1. CuIrS2 (R-3m): DFT-r2SCAN minimum Cu–S interatomic distance 2.14 Å, minimum Ir–S interatomic distance 2.38 Å
2. Rb2KBi (P63/mmc): r²SCAN+rVV10 electric field gradient V_zz at Rb -2.13 ×10²¹ V/m², η_Q(Rb) 0.00, magnitude of e²qQ/h at the Rb site 6.86 MHz, frequency of the uppermost Rb NQR line 3.43 MHz, electric field gradient V_zz at K 3.47 ×10²¹ V/m², η_Q(K) 0.00
3. Na2PtSe2 (Cmc21), V_{Pt}, optimal growth conditions for forming the defect: r²SCAN with HSE06 band edges (remark: further charges may be stable) energy of defect formation with the Fermi level at the gap centre 0.96 eV
4. BiIn12Mg3 (P4/mmm): DFT-r2SCAN atomic volume 25.3 A^3/atom
5. InO24P6Sb3 (Pc): DFT-HSE06 enthalpy of formation -1.98 eV atom⁻¹
6. SbZr (P63/mmc): r²SCAN+rVV10 atomic volume 25.3 A^3/atom
7. BGaMg2O5 (Pbam), T = 600 K: DFT-r2SCAN κ_L 5.8 W/m-K, monoisotopic lattice thermal conductivity 6.0 W/m-K, polycrystalline lattice thermal conductivity (100 nm grain size) 4.9 W/m-K, lattice thermal diffusivity 1.5 mm²/s, C_V 3.89 MJ/(m³ K), anharmonic linewidth/frequency (heat-capacity-weighted, %) 3.2
8. Na2SrZnSb2 (Pmc21): r²SCAN+rVV10 shifted to the HSE06 gap zero-frequency electronic refractive index 3.26, electronic part of the relative permittivity (ε_el) 10.6, optical constant n at 589 nm 4.11, long-wavelength refractive-index anisotropy 0.149, refractive-index anisotropy at 589 nm 0.539, threshold energy for direct absorption of 1 per micrometer 0.82 eV
9. Ga2LaO6Y (R32): SCAN+rVV10 enthalpy of formation -3.06 eV atom⁻¹
10. BiCaSe4Y (P2/m), T = 300 K: r²SCAN+rVV10 median v_g of heat-carrying phonons along the direction of lowest κ 1.1 km/s, median relaxation time of heat-carrying phonons along the lowest-κ direction 18 ps
11. monoclinic zirconia, (O_{i}–Ta_{Zr}) defect complex: PBE0 (remark: Ta_Zr–O_i(+1) is lower with its parts further apart) binding energy E_b for (Ta_{Zr}-O_{i})^{+} formed from Ta_{Zr}^{+} + O_{i}^{0} (positive if bound) -0.23 eV
12. P63/mcm Zr5Si3(10-10)/P-4m2 InGaP2(112) [zincblende (110)] junction: r²SCAN+rVV10 (remark: this method failed a lab check: work of separation) ideal work of separation 2.69 J/m2
13. RuZr5 (C2/m): DFT-r2SCAN (remark: metallic, and in good metals electrons carry most of the heat) bulk-to-shear modulus ratio 2.10, longitudinal sound velocity 4.81 km/s, transverse wave speed c_T 2.60 km/s, mean sound velocity v_m 2.90 km/s, θ_D 312 K, glass limit of κ_lat 0.73 W/m-K
14. Ag2GaMg7 (P3m1): DFT-r2SCAN electric field gradient V_zz at Ga 3.30 ×10²¹ V/m², η_Q(Ga) 0.00, magnitude of e²qQ/h at the Ga site 13.6 MHz, frequency of the uppermost Ga NQR line 6.82 MHz
15. CrMgO3 (Pnma): r²SCAN+U electric field gradient V_zz at Mg -1.68 ×10²¹ V/m², η_Q(Mg) 0.49, magnitude of e²qQ/h at the Mg site 8.09 MHz, frequency of the uppermost Mg NQR line 2.33 MHz, electric field gradient V_zz at Cr 6.08 ×10²¹ V/m², η_Q(Cr) 0.91
16. ilmenite-type ZnSnO3 (R-3), O vacancy: r²SCAN with HSE06 band edges (remark: further charges may be stable) unpaired-electron count n_unp at a net charge of +2 0.00, unpaired-electron count n_unp at a net charge of +1 1, unpaired-electron count n_unp at a net charge of 0 0.00
17. bismuth copper oxyselenide (BiCuOSe) (P4/nmm): DFT-HSE06 theoretical min. direct gap 1.23 eV
18. aluminum selenite (Al2(SeO3)3) (P63/m): DFT-r2SCAN energy above the ground-state hull 0.0 meV atom⁻¹, E_coh 4.57 eV atom⁻¹, density ρ 3.90 g/cm3
19. FePt2Zn (Pmmm): DFT-r2SCAN elastic stiffness constant C11 377 GPa, elastic stiffness constant C12 165 GPa, elastic stiffness constant C13 103 GPa, elastic stiffness constant C22 282 GPa, elastic stiffness constant C23 168 GPa, elastic stiffness constant C33 344 GPa
20. Cs2U3S8 (C2/m): r²SCAN+rVV10 shifted to the HSE06 gap refractive index at 589 nm normal to the bc plane 2.33, real part of the refractive index for E ∥ b at 589 nm 2.77, refractive index n_c at 589 nm 2.86
21. AlCrIrRu (F-43m): DFT-r2SCAN energy above the ground-state hull 0.0 meV atom⁻¹, E_coh 5.72 eV atom⁻¹, density ρ 11.58 g/cm3, E_form (SOC) -0.586 eV atom⁻¹
22. 2H-molybdenum ditelluride (0001) surface: r²SCAN+rVV10 surface semi-local DFT electron affinity (EA) 4.07 eV, surface ionisation energy I at the semilocal level 4.94 eV [experimental value: surface ionisation energy = 4.9 eV ((0001) face, photoemission); MoTe2 (P63/mmc): surface electron affinity = 4.14 eV (film, 5.6 nm, UPS valence edge combined with the Tauc gap)]
23. NaS4ScSi (P21/m): DFT-r2SCAN electric field gradient V_zz at Na -0.34 ×10²¹ V/m², η_Q(Na) 0.27, magnitude of e²qQ/h at the Na site 0.857 MHz, frequency of the uppermost Na NQR line 0.434 MHz, electric field gradient V_zz at Sc 3.35 ×10²¹ V/m², η_Q(Sc) 0.82
24. AsBiO3 (P21): a fit to the RPA's screening (on r²SCAN's bands) inverse screening length μ 1.32 Å⁻¹
25. Ca2Mn2O7 (P-1): r²SCAN+U bulk-to-shear modulus ratio 1.91, longitudinal sound velocity 6.11 km/s, transverse wave speed c_T 3.39 km/s, mean sound velocity v_m 3.78 km/s, θ_D 482 K, glass limit of κ_lat 1.3 W/m-K
26. Ba2Pd4RhSb3 (P-4m2): DFT-r2SCAN mean atoms-in-molecules (AIM) basin volume for Ba 25.3 Å3, mean atoms-in-molecules (AIM) basin volume for Rh 21.3 Å3, mean atoms-in-molecules (AIM) basin volume for Pd 21.6 Å3, mean atoms-in-molecules (AIM) basin volume for Sb 25.3 Å3
27. NiScSn (P-62m): DFT-r2SCAN K_0 115 GPa
28. C8H10Cd2N4O10S (P-1): r²SCAN+rVV10 shifted to the HSE06 gap zero-frequency electronic refractive index 1.68, electronic part of the relative permittivity (ε_el) 2.83, optical constant n at 589 nm 1.71, long-wavelength refractive-index anisotropy 0.258, refractive-index anisotropy at 589 nm 0.283, Abbe coefficient 36
29. C2IPu2 (C2/c): DFT-r2SCAN mean Bader effective charge Q_B of Pu 1.52 e, mean Bader effective charge Q_B of C -1.16 e, mean Bader effective charge Q_B of I -0.73 e
30. GeNb2O6 (C2/c), Mo_{Nb}: r²SCAN, against HSE06's band edges donor ionization energy ΔE_D from the conduction band edge 1.18 eV, acceptor charge transition level referenced to the VBM 1.95 eV, deepest defect level measured from the nearest band edge 1.18 eV, peak emission energy E_em of the defect 0.91 eV, classical capture barrier height in the configuration coordinate diagram 0.32 eV
31. Se4SnZn2 (I-4), T = 600 K: r²SCAN+rVV10 frequency ω at which the normalized cumulative κ_L reaches 50% 39 cm⁻¹, frequency ω at which the normalized cumulative κ_L reaches 90% 72 cm⁻¹
32. Ta2Ti5 (I4/mmm): rMS-RPBEl theoretical band gap 0.00 eV